{"compound": "polydymite (Ni3S4)", "method": "HSE06+D3", "remark": "D3 may have made this false", "spin moment of nickel [μB]": 1.38}
{"compound": "nichromite (Cr2NiO4)", "method": "BLYP", "spin moment of nickel [μB]": 1.29, "spin moment of chromium [μB]": 2.32, "measured": "Cr2NiO4 (Fddd): ordered moment = 1.83 μB (for Ni, 2 K, neutron powder diffraction), ordered moment = 1.49 μB (for Cr, 2 K, neutron powder diffraction)"}
{"compound": "gaspéite (CNiO3)", "method": "BEEF-vdW", "spin moment of nickel [μB]": 1.58, "measured": "ordered moment = 1.9 μB (for Ni, at 4.5 K, by neutron diffraction, on a powder)"}
{"compound": "hexagonal NiS", "method": "revTPSS", "spin moment of nickel [μB]": 0.85, "measured": "ordered moment = 1.7 μB (nickel arsenide structure, for Ni, low-temperature antiferromagnetic phase)"}